formula & symmetry & case & measured & theory & result \\
\hline
Sc2NiPdSb2 & Pm & - & - & DFT (r2SCAN) & density of states effective mass for electrons 0.95 m_0; effective conduction band density of states (300 K) 2.3e+19 cm⁻³; E$_{CB2}$ − E$_{CB1}$ 0.14 eV; hole effective mass 0.40 m_0; effective hole mass for density of states calculations 0.72 m_0; valence band effective density of states N$_v$ at 300 K 1.5e+19 cm⁻³ \\
C17H18N2O & P21 & - & - & r2SCAN+rVV10 & nearest-neighbour H–N distance 1.03 Å; nearest-neighbour C–H distance 1.08 Å; nearest-neighbour C–O distance 1.23 Å; C–C nearest-neighbor distance 1.39 Å; N–N nearest-neighbor distance 1.39 Å \\
triclinic SrSc$_2$(SeO$_3$)$_4$ & P$\bar{1}$, No. 2 & - & - & r2SCAN with HSE06 band edges & n-type doping limit below the CBM 2.71 eV \\
monoclinic MgZn$_3$O$_4$ (magnesium zinc oxide) & Cm, No. 8 & - & MgZn3O4 (alloy, P63mc): band gap 3.83 eV (film, optical absorption) & hybrid DFT (HSE06) & theoretical energy gap 3.06 eV \\
Ca46Sc3Al17 & P1 & interstitial N & - & DFT (r2SCAN) & binding energy of a single interstitial N atom 4.12 eV; relaxation volume Ω$_{rel}$ of an interstitial nitrogen atom -3.0 Å^3; change in total magnetization of the cell upon insertion of one N atom 0.72 μB \\
hexagonal CdS (cadmium(II) sulfide) & P6$_3$mc, No. 186 & sulfur on the cadmium site (SCd), site 2b at 1/3 2/3 0.25, in the growth that favours it most & - & r2SCAN+rVV10 with HSE06 band edges & E$_{form}$ at the VBM (q = +2) 1.19 eV; E$_{form}$ at the VBM (q = +1) 1.35 eV; E$_{form}$ at the VBM (q = 0) 2.09 eV; E$_{form}$ at the VBM (q = -1) 3.83 eV; E$_{form}$ at the VBM (q = -2) 5.75 eV \\
cubic ScHfRhIr intermetallic & F$\bar{4}$3m, No. 216 & - & - & DFT (r2SCAN) & wavelength at the reflectance minimum 500 nm; minimum reflectance of the dip 32 % \\
monoclinic Mg$_2$CdSe$_3$ (magnesium cadmium selenide) & Cc, No. 9 & cadmium vacancy defect (VCd) & - & r2SCAN+rVV10 with HSE06 band edges & luminescence band width at 300 K for capture of an electron by the defect with charge -1 0.40 eV \\